1. monoclinic YNbSe₄ in C2/c, monoclinic, (100) in-plane biaxial strain of +1.5%: r2SCAN volume 25.3 Å^3/atom
2. monoclinic SrLaRhTiO₆ in P2₁, monoclinic: revTPSS volume 12.1 Å^3/atom
3. monoclinic MgIn₂ in P2/m, monoclinic: r2SCAN volume 23.8 Å^3/atom
4. tetragonal SrTiO in P4/nmm, tetragonal: r2SCAN volume 18.2 Å^3/atom
5. TiTaV3Al2C3 in R3m: r2SCAN volume 12.1 Å^3/atom
6. monoclinic Fe₂Ni₆Cu in C2/m, monoclinic: r2SCAN volume 10.9 Å^3/atom
7. orthorhombic Ca₃LaTe₄ in Cmmm, orthorhombic: PET-OMAD-S (machine-learned potential) volume 31.5 Å^3/atom
8. tetragonal ZrRh₂Cu in P4/mmm, tetragonal: HSE06 volume 14.7 Å^3/atom
9. tetragonal LaPd₂PtSi in I4mm, tetragonal: r2SCAN volume 18.7 Å^3/atom
10. orthorhombic K₇AuH₅ in Cmcm, orthorhombic: r2SCAN+rVV10 volume 25.9 Å^3/atom
11. rhombohedral BaAgSeBr in R3̄m, rhombohedral: r2SCAN+rVV10 volume 31.2 Å^3/atom
12. SiB6 in Pm-3m: BLYP volume 10.3 Å^3/atom; vs expt.: volume 10.06 Å³/atom (diffraction)